Simulation summary

We ran r2SCAN on Al₄Au₃Ba₂Ge (P-4m2, No. 115) and found that its EFG tensor eigenvalue Vzz for Ba is -4.20 ×10²¹ V/m², its asymmetry parameter of the electric field gradient at Ba is 0.92, its magnitude of the Ba quadrupole coupling constant is 24.0 MHz, its highest pure quadrupole resonance frequency of barium is 13.6 MHz, its EFG tensor eigenvalue Vzz for Ge is -12.1 ×10²¹ V/m² and its asymmetry parameter of the electric field gradient at Ge is 0.00.
When LiTl(111) (Pm-3m)/ZrO₂(111) (Fm-3m) is calculated with r2SCAN+rVV10 (remark: this method failed a lab check: work of separation), the work of separation is 0.66 J m⁻².
When Mg₃SbN (Pm-3m, No. 221) is calculated with r2SCAN, the electron density-of-states effective mass is 0.49 m_e, the Nc at 300 K is 8.7e+18 cm^-3, the energy separation between the two lowest conduction bands is 1.57 eV, the effective mass (holes) is 0.38 m_e, the m*_DOS,h is 1.0 m_e and the NV (300 K) is 2.6e+19 cm^-3.
When Bi₁₂GeO₂₀(100) (I23)/BeO(11-20) (P6₃mc) is calculated with r2SCAN+rVV10, the d_min (film–substrate) is 1.63 Å.
We ran r2SCAN on In₃AgPd₄Sr₂ (P-4m2, No. 115) and found that its Sr 4d partial density of states at the Fermi level per eV per Sr atom is 0.43, its Pd 4d partial density of states at the Fermi level per eV per Pd atom is 0.21, its Ag 4d partial density of states at the Fermi level per eV per Ag atom is 0.051, its In 5s partial density of states at the Fermi level per eV per In atom is 0.076 and its In 5p partial density of states at the Fermi level per eV per In atom is 0.67.
When PuLiFr₂I₆ (Fm-3m, No. 225) is calculated with r2SCAN+rVV10, the nearest-neighbour bond length d(Li–I) is 2.94 Å, the nearest-neighbour bond length d(Pu–I) is 3.06 Å and the nearest-neighbour bond length d(Fr–I) is 4.25 Å.
We ran r2SCAN on InNiCoZr (F-43m, No. 216) and found that its 4d orbital population per Zr atom (occupied states) is 3.3, its occupied Zr 4d band centre relative to EF is -2.50 eV, its 3d orbital population per Co atom (occupied states) is 7.8, its occupied Co 3d band centre relative to EF is -2.28 eV, its 3d orbital population per Ni atom (occupied states) is 8.8 and its occupied Ni 3d band centre relative to EF is -2.26 eV.
We ran vdW-DF3-opt1 on a neutral aluminum vacancy defect in AlZnLa (Pnma, No. 62) (24-atom supercell) and found that its density of states within about 0.4 eV of the Fermi energy is 0.681 states/eV per atom.
When K₃Ta₃O₁₂B₂ (P-62m, No. 189) is calculated with r2SCANh, the V/N is 13.0 Å^3/atom. Experiment gives it a volume of 13.02 Å³/atom (diffraction).
When Sc₆SbTe₂ (Pnma, No. 62) is calculated with r2SCAN, the G-modulus is 44.6 GPa, the tensile modulus is 111 GPa, the Poisson ratio (ν) is 0.25, the mass per unit volume is 5.00 g/cm³, the bulk modulus is 73.1 GPa and the universal anisotropic index is 0.32.
We ran PBEsol on Co₃Mo (I4/mmm, No. 139) (at the lattice parameters of MoPt₃) and found that its softest optical mode frequency at q = 0 (negative if unstable) is -83.83 cm-1.
When Pb₃GeSSe₃ (Cm, No. 8) (at the lattice parameters of Pb₃SnSSe₃) is calculated with PBEsol, the softest optical mode frequency at q = 0 (negative if unstable) is -42.13 cm-1.
We ran PBEsol on RaCa2As2 (P-3m1) and found that its V/N is 33.1 Å^3/atom.
We ran r2SCAN on Ga₃CoSm₈ (P6₃mc, No. 186) and found that its 4p orbital population per Ga atom (occupied states) is 2.4 and its occupied Ga 4p band center relative to the valence band maximum is -1.65 eV.
When Mn₂AsO₅H (Pnnm, No. 58) is calculated with r2SCAN+U, the highest phonon frequency ω_max is 3753 cm-1, the average phonon frequency is 504 cm-1, the θD (from mean phonon frequency) is 967 K, the largest phonon DOS gap is 2860 cm-1, the energy of zero-point lattice vibrations is 93.8 meV/atom and the specific heat at constant volume at 298 K is 0.604 J g⁻¹ K⁻¹.
We ran PBEsol on SnCuLaS₃ (P2₁/m, No. 11) ((001) in-plane biaxial strain of +2%, no out-of-plane cell relaxation) and found that its softest optical mode frequency at q = 0 (negative if unstable) is 46.85 cm-1, its average high-frequency dielectric constant is 8.913 and its mean long-wavelength refractive index is 2.985.
When rutile-type MnF₂ (based on the r²SCAN + U crystal structure) is calculated with G0W0@HSE06, the calculated electronic band gap is 7.22 eV. As measured, it has a band gap of 9.0 eV (rutile).
We ran r2SCAN on amorphous Cu₀.₅₆B₀.₂₂P₀.₂₂ (remark: a learned potential made the glass) and found that its mass density ρm is 5.941 g/cm³ and its formation energy E_f is 0.132 eV atom⁻¹.
We ran r2SCAN on InHf₃O (Cmcm, No. 63) and found that its magnetic moment is 0.00 Bohr magnetons per atom.
We ran r2SCAN on V3Pd13 (Amm2) and found that its maximum integrated spin magnetization within an atomic sphere is 1.62 Bohr magnetons.
When CdTl₃K₃F₈ (R-3m, No. 166) is calculated with r2SCAN, the EFG tensor eigenvalue Vzz for Cd is 0.84 ×10²¹ V/m² and the asymmetry parameter of the electric field gradient at Cd is 0.00.
When GaAu₅Mg₂ (I4/mmm, No. 139) is calculated with r2SCAN, the 5d orbital population per Au atom (occupied states) is 9.7, the occupied Au 5d band centre relative to EF is -4.96 eV, the 4s orbital population per Ga atom (occupied states) is 1.5, the occupied Ga 4s band centre relative to EF is -6.53 eV, the 4p orbital population per Ga atom (occupied states) is 2.8 and the occupied Ga 4p band centre relative to EF is -3.99 eV.
When C15 Ir₂Sc is calculated with r2SCAN, the Sc 3d partial density of states at the Fermi level per eV per Sc atom is 0.48 and the Ir 5d partial density of states at the Fermi level per eV per Ir atom is 0.59.
When CrBr₂ (C2/m, No. 12) is calculated with LDA, the largest local magnetic moment (spin contribution) is 3.979 Bohr magnetons.